Simulation summary

Formula	Space group	System	Method	Remark	Result	experimental value
UY₂Li₃S₆	C2/m	-	r2SCAN	-	hull distance 25 meV atom⁻¹; cohesion energy 5.00 eV per atom; theoretical density 4.17 g/cm^3; formation energy per atom including spin-orbit coupling -1.976 eV per atom	-
AgAcPo₂	R3̄m	-	r2SCAN+rVV10	-	bulk modulus B0 43 GPa	-
Ir₄ScLa	F4̄3m	-	r2SCAN	-	stiffness coefficient c11 260 GPa; stiffness coefficient c12 177 GPa; stiffness coefficient c44 80.1 GPa	-
Hf4NbMoC2N4	P1	-	PET-MAD-S 1.6 (machine-learned potential)	-	polycrystalline shear wave velocity 3.688 km s⁻¹; Debye characteristic temperature from elastic data 542.1 K	-
Zn2Fe(PO4)2·4H2O	P21/c	(102) surface, ending in O over H, from the bulk band edges	HSE06	-	surface IP 6.2 eV	-
C40 CrSi2	P6222	(10-11) surface, ending in 2 Si over Si	r2SCAN	-	WF 4.9 eV	CrSi2 (P6222): work function = 3.78 eV
Pd₂MgYAs₂	P6₃/mmc	-	r2SCAN	-	mean Bader effective charge QB of Y 1.78 e; mean Bader effective charge QB of Mg 1.64 e; mean Bader effective charge QB of Pd -0.81 e; mean Bader effective charge QB of As -0.90 e	-
LiCuSO₅H	P2₁/m	-	HSE06	-	highest Cu on-site moment magnitude within atom-centered spheres 0.77 Bohr magnetons	-
Mg12RuZn6	R-3	-	r2SCAN	-	atomic volume 19 A^3/atom	-
Ba₃In₂P₄O₁₆	P2₁/c	-	r2SCAN	-	average Bader volume of Ba 24.9 Å3; average Bader volume of In 11.4 Å3; average Bader volume of P 2.8 Å3; average Bader volume of O 15.3 Å3	-
PbBaPCl	R3m	-	r2SCAN	-	C13 13.35 GPa; C33 23.77 GPa; C44 10.77 GPa; Poisson's ratio from the Hill-averaged bulk and shear moduli 0.265; vL (polycrystal) 2.748 km s⁻¹; polycrystalline shear wave velocity 1.555 km s⁻¹	-
Ti6PdSn	Pm-3	-	PBEsol	-	lowest q = 0 optical phonon frequency ν_opt (minus sign if imaginary) 120.1 1/cm; total EPC strength λ 0.533; electron mean free path (EMFP) at room temperature 2.020 nm	-
Sn₂HfS₂Se₄	C2/m	2D form, 1-layer slab	HISS+SOC	-	surface IP 6.7 eV	-
TiSi on Si(001), with Er segregation	-	-	r2SCAN	-	interfacial energy σ 1.22 J/m2	-
antifluorite sodium selenide	-	selenium vacancy	HSE06	further charges may be stable	(+2/+1) level relative to the valence band maximum 1.39 eV; (+2/+1) level's depth below the conduction band minimum 1.66 eV; (+1/0) level relative to the valence band maximum 2.28 eV; donor ionization energy (+1/0) 0.76 eV	-
BaNaH	P4/nmm	-	r2SCAN+rVV10	-	cohesion energy 2.23 eV per atom; theoretical density 2.62 g/cm^3	-
ZnPd₂Sc	I4/mmm	-	r2SCAN	-	Sc 3d electron count per atom (filled states) 1.9; mean energy of the filled scandium 3d states measured from the Fermi level -2.68 eV; Pd 4d electron count per atom (filled states) 9.4; mean energy of the filled palladium 4d states measured from the Fermi level -3.63 eV; Zn 3d electron count per atom (filled states) 10; mean energy of the filled zinc 3d states measured from the Fermi level -7.50 eV	-
Ba2AgO2F	R-3m	-	r2SCAN	-	average Bader volume of Ag 31.6 Å3; average Bader volume of Ba 26.5 Å3; average Bader volume of O 17.0 Å3; average Bader volume of F 16.8 Å3	-
Fm-3m CaS(100) on Pnma Ca2Si(001)	-	-	r2SCAN+rVV10	-	work of interfacial separation 0.778 J/m2; shortest film–substrate distance 2.80 Å; interface dipole -0.299 eV	-
NpK₆O₆	R3̄	-	HSE06	-	calculated Eg 4.2 eV	-
CeNiGa	P-62m	-	r2SCAN	-	imaginary dielectric function ε2 (interband only) at 3 eV 21; imaginary dielectric function ε2 (interband only) at 5 eV 9.6	-
InZn₂Sc₃	P4/mmm	-	r2SCAN	-	formation energy -0.5 eV per atom	-
ScSrSb	I4/mmm	-	r2SCAN+rVV10	-	calculated E_gap with SO coupling 0.00 eV	-
Al₃GaP₃N	Amm2	-	BEEF-vdW	-	lowest q = 0 optical phonon frequency ν_opt (minus sign if imaginary) 43.17 1/cm	-
VP₂H₈Br₆	I4/m	-	r2SCAN+rVV10	-	zz component of the V electric-field-gradient tensor in its principal axis system 5.85 ×10²¹ V/m²; ηQ(V) 0.00; unsigned quadrupole coupling constant (QCC) of V 7.36 MHz; position of the highest-frequency peak in the vanadium NQR spectrum 1.58 MHz; zz component of the P electric-field-gradient tensor in its principal axis system 0.078 ×10²¹ V/m²; ηQ(P) 0.00	-
Cu2HgGeSeTe3	Cm	+2.4% biaxial strain in the (001) plane	CHGNet 0.3.0 (machine-learned potential)	-	atomic volume 28 A^3/atom	-
alpha-pentalithium aluminate	-	holmium incorporated on the lithium sublattice, 8c lattice site at (0.17, 0.62, 0.61) in reduced coordinates	r2SCAN with HSE06 band edges	further charges may be stable	PL band width W(300 K) for hole capture by the +1 state 0.85 eV	-
NpIn₂CsI₆	R3	-	r2SCAN+U	-	magnetic moment 0.4 μB/atom	-
Fm3̄m TiC(100)/P6₃/mmc PtSb(101̄1) stack	-	-	r2SCAN+rVV10	-	work of interfacial separation 2.00 J/m2; shortest film–substrate distance 2.02 Å; contact potential across the interface -0.46 eV	-
Al₄YSr	F4̄3m	-	r2SCAN	metallic, and in good metals electrons carry most of the heat	B/G ratio 1.32; vl 6.08 km s⁻¹; transverse acoustic velocity 3.73 km s⁻¹; average sound velocity 4.12 km s⁻¹; characteristic Debye temperature Θ 440 K; κL,min 0.97 W m-1 K-1	-
Cd4ZnHgSe6	P1	-	HSE06	-	atomic volume 28 A^3/atom	-
CuCaAs₂O₇	P2₁/c	-	r2SCAN+U	-	atomic volume 13 A^3/atom	volume = 12.97 Å³/atom (diffraction)